Simulation summary

1. VWNb2C4 (space group P3m1): PBEsol elastic constant C33 765.7 GPa, elastic constant C44 84.78 GPa, Poisson's ratio (Hill) 0.305, v_L (polycrystal) 7.355 km s⁻¹, transverse elastic wave velocity in the polycrystal 3.896 km s⁻¹, elastic Debye temperature θ_D 591.9 K
2. Zn2PtNi (space group Pmmn): r2SCAN Ni 3d contribution to N(E_F) in states per eV per Ni atom 0.56, Pt 5d contribution to N(E_F) in states per eV per Pt atom 0.20, Zn 3d contribution to N(E_F) in states per eV per Zn atom 0.009
3. Hf3TiS8, sheet, -1.5% biaxial strain in its plane: r2SCAN VBM depth below vacuum 6.45 eV
4. defect chalcopyrite ZnGa2Se4 (space group I-4): revPBE enthalpy of formation -0.62 eV per atom
5. BaCo2Sn2 (space group C2/c): r2SCAN (ρλ)_max (worst transport axis) 70.5 ×10⁻¹⁶ Ω m²
6. InSc2Se (space group R-3m), Sn substitutional on In, site fraction 1/7: PBEsol energy of substitution -0.52 eV
7. C2H6O2 (space group P212121): vdW-DF2 electron effective mass 1.54 mₑ
8. a-Zn0.71Ga0.15In0.14O1.15: r2SCAN+rVV10 (remark: a learned potential made the glass) minimum thermal conductivity κ_min at 300 K from the Cahill model 0.93 W m-1 K-1, κ_min (Cahill-Pohl, high-T limit) 1.0 W m-1 K-1, longitudinal wave velocity 5.03 km s⁻¹, transverse sound velocity 2.48 km s⁻¹
9. TaAs (space group I41md), holes: HSE06+SOC thermopower at 900 K for a doping level of 1e+18 cm⁻³ -21 μV K⁻¹, thermopower at 900 K for a doping level of 1e+19 cm⁻³ -18 μV K⁻¹, thermopower at 900 K for a doping level of 1e+20 cm⁻³ 10 μV K⁻¹, thermopower at 900 K for a doping level of 1e+21 cm⁻³ 61 μV K⁻¹
10. Co4TaYB4 (space group P4/mmm): r2SCAN Y 4d contribution to N(E_F) in states per eV per Y atom 0.39, Ta 5d contribution to N(E_F) in states per eV per Ta atom 0.88, Co 3d contribution to N(E_F) in states per eV per Co atom 0.73, B 2p contribution to N(E_F) in states per eV per B atom 0.15
11. Al3GaZn4La2 (space group P-4m2), neutral Al-site vacancy (5-fold site), 30 atoms/cell: HSE06 average DOS within approximately ±0.4 eV of the Fermi level 0.316 states/eV per atom
12. cuspidine-type Ga2Gd4O9: r2SCAN minimum Ga–O interatomic distance 1.81 Å, minimum Gd–O interatomic distance 2.23 Å
13. TaAs2 (space group C2/m), (111) surface: r2SCAN+rVV10 workfunction 4.97 eV
14. C2/m In2Si2O7(110) on P63/mmc MoS2(0001): r2SCAN+rVV10 interfacial work of separation 0.329 J m-2, shortest nearest-neighbour distance across the interface 2.79 Å, potential step due to the interface dipole 0.275 eV
15. MoCoP2 (space group P6_3/mmc), neutral Mo on the P site, relative to the pure elements, supercell of 32 atoms: PBEsol formation energy E_f 3.57 eV
16. hcp metallic rhodium (space group P6_3/mmc): r2SCAN free-carrier plasma frequency 8.38 eV, square root of the mean-square Fermi velocity 4.89 ×10⁵ m/s, ρ_0λ product 3.73 ×10⁻¹⁶ Ω m², minimum unscreened plasma frequency 7.97 eV, largest principal plasma frequency 9.15 eV, ρλ product along the best axis 2.82 ×10⁻¹⁶ Ω m² [expt.: Rh (Fm-3m): plasma energy = 5.19 eV (from infrared Drude fit, optical), product of resistivity and mean free path = 4.5 10⁻¹⁶ Ω m² (film, by Fuchs' model, Fuchs-Sondheimer fit of resistivity against thickness)]
17. a-LaZrOxNy (La:Zr = 50:50, O:N = 75:25): r2SCAN+rVV10 (remark: a learned potential made the glass; this method failed its lab check; its conductivities tend to be low) k_AF (T = 100 K) 0.421 W m-1 K-1, k_AF (T = 150 K) 0.565 W m-1 K-1, k_AF (T = 200 K) 0.664 W m-1 K-1, k_AF (T = 250 K) 0.730 W m-1 K-1, k_AF (T = 400 K) 0.829 W m-1 K-1, k_AF (T = 500 K) 0.858 W m-1 K-1
18. CdAg2SiTe4 (space group I-42m), P substitutional on Si: r2SCAN+rVV10 with HSE06 band edges zero-phonon line for electron capture in charge state +1 0.58 eV, lattice relaxation energy for electron capture by the +1 charge state 0.17 eV, average vibrational quantum for electron capture by a centre of charge +1 17 meV, Huang–Rhys factor S (lower bound, electron capture, q = +1) 9.9, classical electron capture barrier ΔE_b (initial charge +1) 0.24 eV, emission peak energy for radiative electron capture in charge state +1 0.41 eV
19. GaZnZr (space group C2/m): r2SCAN+D3(BJ)-ATM enthalpy of formation -0.57 eV per atom
20. NaAgCuF5 (space group C2/c): r2SCAN total magnetic moment per atom 0.00 μ_B/atom
21. BaTeI (space group C2/m), neutral I vacancy, 30-atom cell: optB88-vdW theoretical largest energy gap near the Fermi level 0.729 eV, theoretical electronic gap between occupied and empty levels 0.000 eV
22. Au2Sn2Sb (space group Cc): r2SCAN+rVV10 free-carrier plasma frequency 4.28 eV, square root of the mean-square Fermi velocity 6.83 ×10⁵ m/s, ρ_0λ product 19.3 ×10⁻¹⁶ Ω m², minimum unscreened plasma frequency 3.93 eV, largest principal plasma frequency 4.69 eV, ρλ product along the best axis 16.8 ×10⁻¹⁶ Ω m²
23. wurtzite beryllium sulphide (space group P6_3mc): r2SCAN (remark: signs depend on the cell's orientation) SHG coefficient d33 3.80 pm/V, SHG coefficient d31 -1.12 pm/V
24. V3Zr2CsO12 (space group P2_13): r2SCAN total magnetic moment per atom 0.00 μ_B/atom